We ran HSE03 on orthorhombic W2AuPd3 [Pmm2] and found that its frequency of the lowest Γ-point optical mode (negative values denote imaginary frequencies) is 71.00 cm⁻¹.
When SC16 GaAs ([001] axis strained uniaxially by +3%) is calculated with r2SCAN, the frequency of the lowest Γ-point optical mode (negative values denote imaginary frequencies) is 70.84 cm⁻¹.
When W7Ge [Pm-3] is calculated with PBEsol, the frequency of the lowest Γ-point optical mode (negative values denote imaginary frequencies) is 93.32 cm⁻¹, the dimensionless electron–phonon coupling λ_el-ph is 0.496 and the electronic mean free path ℓ at 300 K is 5.358 nm.
When BaSr2TiSn2O9 [P3m1] is calculated with rigid-ion Morse (force field), the frequency of the lowest Γ-point optical mode (negative values denote imaginary frequencies) is 104.7 cm⁻¹.
We ran r2SCAN on tetragonal La3Zn2 [I4/mmm] and found that its frequency of the lowest Γ-point optical mode (negative values denote imaginary frequencies) is 55.04 cm⁻¹.
We ran PBEsol on triclinic GaSeO [P1] (remark: doubtful: the k-mesh, or the interpolation on it, may be too coarse) and found that its frequency of the lowest Γ-point optical mode (negative values denote imaginary frequencies) is 43.26 cm⁻¹.
We ran PBEsol on orthorhombic Ta2TiMoSi4 [Pmm2] and found that its frequency of the lowest Γ-point optical mode (negative values denote imaginary frequencies) is 62.99 cm⁻¹.
We ran HSE06 on hexagonal PtNi5 [P-6m2] ((0001) biaxial strain, ε = -1.5%) (remark: doubtful: the run may have ended in a false, metastable or unconverged electronic or spin state) and found that its frequency of the lowest Γ-point optical mode (negative values denote imaginary frequencies) is -91.37 cm⁻¹.
When hexagonal BaO [P6_3/mmc] is calculated with r2SCAN, the frequency of the lowest Γ-point optical mode (negative values denote imaginary frequencies) is 78.15 cm⁻¹, the mean clamped-ion dielectric constant is 3.443, the directionally averaged long-wavelength refractive index is 1.855 and the optical anisotropy Δn (n_e − n_o) is -0.016. As measured, BaO (Fm-3m) has an electronic permittivity of 3.83 and a refractive index of 1.98 (at 589.3 nm, 293 K).
We ran r2SCAN on orthorhombic Sn2CN4 [Aea2] ([001] axis strained uniaxially by +1.2%) and found that its frequency of the lowest Γ-point optical mode (negative values denote imaginary frequencies) is 37.69 cm⁻¹, its mean clamped-ion dielectric constant is 4.058 and its directionally averaged long-wavelength refractive index is 2.015.
We ran r2SCAN on orthorhombic LaInO3 [Pnma] (-2.25% uniaxial strain along [100]) and found that its frequency of the lowest Γ-point optical mode (negative values denote imaginary frequencies) is 74.39 cm⁻¹, its mean clamped-ion dielectric constant is 4.471 and its directionally averaged long-wavelength refractive index is 2.114.
When rhombohedral ZnHfO3 [R-3] is calculated with r2SCAN, the frequency of the lowest Γ-point optical mode (negative values denote imaginary frequencies) is 110.0 cm⁻¹, the mean clamped-ion dielectric constant is 4.328, the directionally averaged long-wavelength refractive index is 2.080 and the optical anisotropy Δn (n_e − n_o) is -0.121.
We ran PET-MAD-S 1.6 (machine-learned potential) on trigonal B3PAsSb [P3m1] (under an applied pressure of 2 GPa) and found that its frequency of the lowest Γ-point optical mode (negative values denote imaginary frequencies) is 100.8 cm⁻¹, its direction-averaged lattice contribution to the thermal conductivity at 300 K is 201.9 W m⁻¹ K⁻¹, its κ_ph(300 K) perpendicular to the c axis is 249.8 W m⁻¹ K⁻¹, its c-axis lattice thermal conductivity at 300 K is 106.1 W m⁻¹ K⁻¹ and its direction-averaged lattice contribution to the thermal conductivity at 300 K with every element isotopically pure is 234.5 W m⁻¹ K⁻¹.
We ran PET-OMat-S (machine-learned potential) on MoNiCu2 [P4mm] and found that its frequency of the lowest Γ-point optical mode (negative values denote imaginary frequencies) is 130.0 cm⁻¹.
When Zr2NiGe [P21/m] is calculated with HSE06, the frequency of the lowest Γ-point optical mode (negative values denote imaginary frequencies) is 94.03 cm⁻¹.
When trigonal MgZn2SSe2 [P3m1] is calculated with r2SCAN, the frequency of the lowest Γ-point optical mode (negative values denote imaginary frequencies) is -36.02 cm⁻¹.